## InNb$_{5}$ in P$\bar{6}$2m
PET-OMat-S (machine-learned potential) results
mean atomic volume: 19 Å3/atom

## Zr6TiV3Ag2 in I4mm
PBEsol results
remark: doubtful
mean atomic volume: 19 Å3/atom

## ZrV$_{0.75}$Mn$_{0.25}$P in Pnma, chemically disordered alloy
r²SCAN results
mean atomic volume: 15 Å3/atom

## ordered W$_{0.2}$Mo$_{0.8}$Rh in P4/mmm
r²SCAN results
mean atomic volume: 15 Å3/atom

## BiRu$_{2}$Sb in Pmc2$_{1}$, 1:1 superlattice
r²SCAN results
mean atomic volume: 20 Å3/atom

## Ga5Al2P4Sb3 in R3m
r²SCAN results
mean atomic volume: 24 Å3/atom

## Ta$_{3}$Se$_{4}$ in C2/m
r²SCAN results
mean atomic volume: 20 Å3/atom

## ordered W$_{0.25}$Mo$_{0.75}$S$_{1.75}$Te$_{0.25}$ in P3m1
rev-vdW-DF2 results
mean atomic volume: 19 Å3/atom

## Ag$_{2}$BaSiO$_{3}$Se in Cmm2, -2% equibiaxial strain in (100)
PET-MAD-S 1.6 (machine-learned potential) results
mean atomic volume: 17 Å3/atom

## Mg$_{2}$SiO$_{4}$ in P$\bar{3}$m1, +3% equibiaxial strain in (0001)
PET-OMAD-S (machine-learned potential) results
mean atomic volume: 11 Å3/atom
experimental value: unstrained Mg2SiO4 (Pnma): volume = 10.34 Å³/atom (diffraction)

## AlZn$_{2}$Ca$_{2}$ in Immm
r²SCAN results
mean atomic volume: 23 Å3/atom

## CBrN in Pmmn, at 4 GPa
r2SCAN+D3(BJ) results
mean atomic volume: 17 Å3/atom